- PrPaO4 (No. 166): HSE06 (remark: 4f levels left out) calculated band gap 4.97 eV
- SnGeO4 (No. 47): HSE06 calculated band gap 2.80 eV
- CsBe2ScF8 (No. 148): HSE06 calculated band gap 8.55 eV
- Cu3SbTe4 (I-42m): PBEsol calculated band gap 0.00 eV
- NiV3O8 (No. 1): HSE06 calculated band gap 2.05 eV
- Ba4Zr3TiO12 (No. 107): HSE06 calculated band gap 4.15 eV
- olivine Cd2GeO4: PBE0 calculated band gap 3.54 eV; vs experimental value: band gap 3.15 eV (powder, photoelectrolysis spectra)
- Li2CrO3 (No. 36): r2SCAN+U calculated band gap 1.40 eV
- Ge2Se3 (No. 62), keeping the Ge2S3 lattice: HSE06 calculated band gap 0.00 eV; vs experimental value: unstrained Ge2Se3 (amorphous): optical gap 1.8 eV
- antifluorite Mg2Sn (Fm-3m): B3LYP calculated band gap 0.55 eV; vs experimental value: band gap 0.35 eV (an indirect gap, extrapolated to 0 K)
- SrCaPt4Sb4 (No. 99), superlattice, 1/1 stacking: MS-PBEl calculated band gap 0.00 eV
- Mn3Mg3Se2Te4 (No. 8): HSE06 calculated band gap 2.45 eV
- Ba2RhPtN (No. 123): HSE06 calculated band gap 0.00 eV
- CsNaMoCl6 (P312), -2.4% biaxial strain in the (0001) plane: PBEsol calculated band gap 0.00 eV
- (11-20) Hf3TiAs4 surface (No. 156), t_film = 5.6 Å: HSE06 calculated band gap 0.00 eV
- Fe2Ni9Sn (No. 123): LDA calculated band gap 0.00 eV
- TiMo2CN2 (No. 107): HSE06 calculated band gap 0.00 eV
- CeMgCl6 (No. 12): r2SCAN+rVV10 calculated band gap 1.49 eV
- InAsO4 (No. 62): HSE06 calculated band gap 4.01 eV
- stannite Cu2MnSnS4 (I-42m): HSE06 calculated band gap 1.34 eV; vs experimental value: band gap 1.59 eV (stannite, direct)
- Mg2Pd5Si (No. 55): HSE06 calculated band gap 0.00 eV
- Ba2ZnNpO6 (No. 225): r2SCAN calculated band gap 2.36 eV
- CrNi (No. 221): HSE06 calculated band gap 0.00 eV
- MnFe2(PO4)2·2H2O (No. 2): r2SCAN+U calculated band gap 3.35 eV